Simulation summary

| Formula | Space group | System | Functional | Result | measured |
|---|---|---|---|---|---|
| calcite-type AlBO₃ | - | - | PET-OMAD-S (machine-learned potential) | lowest zone-center optical phonon frequency (negative if imaginary) 268.4 cm⁻¹; mean linear thermal expansivity at room temperature 6.281 ppm/K; thermodynamic Grüneisen parameter γth at room temperature 1.227; CP(T = 300 K) 72.45 J/(mol K); entropy S at T = 298.15 K 49.020 J/(mol K) | - |
| tetragonal CuBO₂ | I4̄2d, No. 122 | - | r²SCAN, harmonic, at constant volume | r2SCAN harmonic phonon heat capacity at 298 K 62.8 J/(mol K) | - |
| rock-salt HfN | Fm-3m | - | PBEsol | mean linear thermal expansivity at room temperature 6.045 ppm/K; thermodynamic Grüneisen parameter γth at room temperature 1.834; CP(T = 300 K) 40.00 J/(mol K); entropy S at T = 298.15 K 44.08 J/(mol K) | linear thermal expansion coefficient 6.9 10⁻⁶/K (293 to 1373 K, porosity 3.1%), heat capacity 40.4 J/(mol K), standard entropy 45.2 J/(mol K) (cubic, 298 K) |
| tetragonal Sc₂AlSi₂ | P4/mbm, No. 127 | - | PBEsol, quasi-harmonic to first order, at constant pressure, with the electrons' part, if any | PBEsol specific heat at constant pressure at room temperature 112.5 J/(mol K) | - |
| tetragonal SrPrCrO₄ | I4mm, No. 107 | - | PBEsol, harmonic | S_vib (298 K, PBEsol) 154.7 J/(mol K); min ωph(q) over cell-doubling q (PBEsol, < 0 if imaginary) 54 cm⁻¹; highest zone-centre vibrational frequency in PBEsol neglecting LO–TO splitting 651 cm⁻¹; PBEsol mean phonon frequency ⟨ω⟩ 310 cm⁻¹; PBEsol zero-point energy 57.6 meV/atom; edge ratio ν_high/ν_low of the lowest-frequency vibrational band gap calculated with PBEsol (1 if no gap opens) 1.09 | - |
| tetragonal Ba₂Eu₂P₂O | I4/mmm, No. 139 | - | PBEsol, harmonic | edge ratio ν_high/ν_low of the lowest-frequency vibrational band gap calculated with PBEsol (1 if no gap opens) 1.43; PBEsol zero-point energy 26.6 meV/atom; S_vib (298 K, PBEsol) 279.3 J/(mol K); PBEsol harmonic phonon heat capacity CV at 298 K 165.9 J/(mol K) | - |
| B2 RhAl | Pm-3m | at 3 GPa | PBEsol | mean linear thermal expansivity at room temperature 7.961 ppm/K; thermodynamic Grüneisen parameter γth at room temperature 1.901; CP(T = 300 K) 45.06 J/(mol K); entropy S at T = 298.15 K 48.94 J/(mol K) | - |
| tetragonal ScCuAs₂ | P4/nmm, No. 129 | - | a learned potential, harmonic, at constant volume, on a structure that the potential relaxed and DFT didn't | MLIP harmonic CV(298 K) 94.4 J/(mol K) | - |
| U3Zr2Ir15 | P4/mmm | - | PBEsol, quasi-harmonic to first order, at constant pressure | PBEsol specific heat at constant pressure at room temperature 494 J/(mol K) | - |
| trigonal LaYAg₂Te₄ | P3̄m1, No. 164 | element: Ag | PBEsol, harmonic, at constant volume | PBEsol harmonic phonon heat capacity CV at 298 K 196.0 J/(mol K) | - |
| wurtzite BeO | P6₃mc, No. 186 | under 12 GPa | PBEsol | entropy S at T = 298.15 K 13.134 J/(mol K) | BeO (bromellite, P63mc) at ambient pressure: standard entropy 3.37 cal/(mol K) (298 K) |
| monoclinic TlBiSe₂ | C2/m, No. 12 | - | PBEsol | mean linear thermal expansivity at room temperature 19.48 ppm/K; thermodynamic Grüneisen parameter γth at room temperature 1.759; CP(T = 300 K) 101.16 J/(mol K); entropy S at T = 298.15 K 203.44 J/(mol K) | - |
| trigonal K₂PdC₂ | P3̄m1, No. 164 | - | PBEsol, quasi-harmonic to first order, at constant pressure, with the electrons' part, if any | PBEsol specific heat at constant pressure at room temperature 107.0 J/(mol K) | - |
| Nb | Im-3m | at 3 GPa | PBE | mean linear thermal expansivity at room temperature 7.100 ppm/K; thermodynamic Grüneisen parameter γth at room temperature 1.650; CP(T = 300 K) 25.11 J/(mol K); entropy S at T = 298.15 K 35.73 J/(mol K) | Nb (Im-3m) at ambient pressure: Grüneisen parameter 1.68 (at normal volume (V/V0 = 1)); Nb (bcc, Im-3m) at ambient pressure: linear thermal expansion coefficient 7.07 10⁻⁶/K, heat capacity 25.1 J/(mol K), standard entropy 36.4 J/(mol K) (298.15 K) |
| cubic ScNi₂Ga | Fm3̄m, No. 225 | - | PBEsol | lowest zone-center optical phonon frequency (negative if imaginary) 131.2 cm⁻¹; mean linear thermal expansivity at room temperature 13.97 ppm/K; thermodynamic Grüneisen parameter γth at room temperature 2.079; CP(T = 300 K) 97.88 J/(mol K); entropy S at T = 298.15 K 131.00 J/(mol K) | - |
| Ni5Al4As | P4/mmm | - | PET-MAD, harmonic (on a structure that the potential relaxed and DFT didn't) | edge ratio ν_high/ν_low of the lowest-lying vibrational band gap predicted by an ML potential (1 for a gapless spectrum) 1.26; MLIP zero-point energy E_ZPE 37.8 meV/atom; harmonic lattice entropy at 298 K from ML force field phonons 298 J/(mol K); MLIP harmonic CV(298 K) 227 J/(mol K) | - |
| monoclinic LiBeN | P2₁/c, No. 14 | - | a learned potential, harmonic, on a structure that the potential relaxed and DFT didn't | edge ratio ν_high/ν_low of the lowest-lying vibrational band gap predicted by an ML potential (1 for a gapless spectrum) 1.01; MLIP zero-point energy E_ZPE 102.8 meV/atom; harmonic lattice entropy at 298 K from ML force field phonons 29.4 J/(mol K) | - |
| hexagonal LiBaSb | P6₃/mmc, No. 194 | element: Sb | a learned potential, harmonic, at constant volume, on a structure that the potential relaxed and DFT didn't | MLIP harmonic CV(298 K) 70.2 J/(mol K) | - |
| rhombohedral KTiO₂ | R3̄m, No. 166 | double counting: following, kelvin: 600 | PBEsol+DMFT at 600 K | magnetic-ion character at the poorer band edge in DMFT, set to 0 if gapless or if a wide band determines the gap 0.0 %; electronic heat capacity coefficient by DMFT 17.6 mJ/(mol K²) | - |
| rhombohedral Na₃Sc₄Ti₂O₈ | R3̄m, No. 166 | element: Ti | PET-MAD, harmonic (on a structure that the potential relaxed and DFT didn't) | edge ratio ν_high/ν_low of the lowest-lying vibrational band gap predicted by an ML potential (1 for a gapless spectrum) 1; MLIP zero-point energy E_ZPE 60.0 meV/atom; harmonic lattice entropy at 298 K from ML force field phonons 314 J/(mol K); MLIP harmonic CV(298 K) 343 J/(mol K); Ti-projected average phonon frequency ⟨ω⟩ (ML potential) 225 cm⁻¹; 1D u_rms (Ti, 298 K, ML potential) 0.068 angstrom | - |
| tetragonal CaIrSi₃ | I4mm, No. 107 | - | PBEsol with the coupling to phonons | Sommerfeld constant γ 6.94 mJ/(mol K²) | Sommerfeld coefficient 6.6 mJ/(mol K²) (from 0.35 to 5 K, by heat capacity, on single crystals) |
| rhombohedral Pt₃Bi₂ | R3̄m, No. 166 | - | PET-MAD, harmonic (on a structure that the potential relaxed and DFT didn't) | edge ratio ν_high/ν_low of the lowest-lying vibrational band gap predicted by an ML potential (1 for a gapless spectrum) 1; MLIP zero-point energy E_ZPE 16.5 meV/atom; harmonic lattice entropy at 298 K from ML force field phonons 246.0 J/(mol K); MLIP harmonic CV(298 K) 122.5 J/(mol K) | - |
| wurtzite CuI | P6₃mc, No. 186 | - | PBEsol | lowest zone-center optical phonon frequency (negative if imaginary) 38.50 cm⁻¹; mean linear thermal expansivity at room temperature 13.86 ppm/K; basal-plane linear expansion coefficient α⊥ at room temperature 14.11 ppm/K; linear thermal expansivity along c at room temperature 13.35 ppm/K; thermodynamic Grüneisen parameter γth at room temperature 1.310; CP(T = 300 K) 49.36 J/(mol K) | CuI (F-43m): linear thermal expansion coefficient 19.2 10⁻⁶/K; CuI (zincblende, F-43m): heat capacity 54 J/(mol K) |
| NaBO2 | P63/m | element: Na | r²SCAN, harmonic, at constant volume | r2SCAN harmonic phonon heat capacity at 298 K 63.6 J/(mol K) | NaBO2 (R-3c): heat capacity 65.94 J/(mol K) (298 K) |